Simulation summary

Measurements on MnPt3 (Pm-3m) find a volume of 14.83 Å³/atom (diffraction). According to r²SCAN, L12 MnPt$_{3}$ has a zero-point lattice expansion ΔV/V of 0.31 % of volume, an equilibrium volume at 300 K of 15.08 Å³/atom, a mass density at 300 K of 17.63 g/cm3, a static bulk modulus B$_{0}$ of 226 GPa, a bulk modulus K at T = 0 K of 223 GPa and a bulk modulus K at T = 300 K of 216 GPa.